{"formula": "CoFe2O4 (H1_1 (spinel type), Fd-3m, 56 atoms per cell, diffraction)", "source": "experimental", "cell volume V": "592.7 Å³, or 10.58 Å³ per atom"}
{"formula": "Li2Pt (P6/mmm, Z = 1, powder X-ray diffraction)", "source": "experimental", "cell volume V": "40.47 Å³, or 13.49 Å³ per atom"}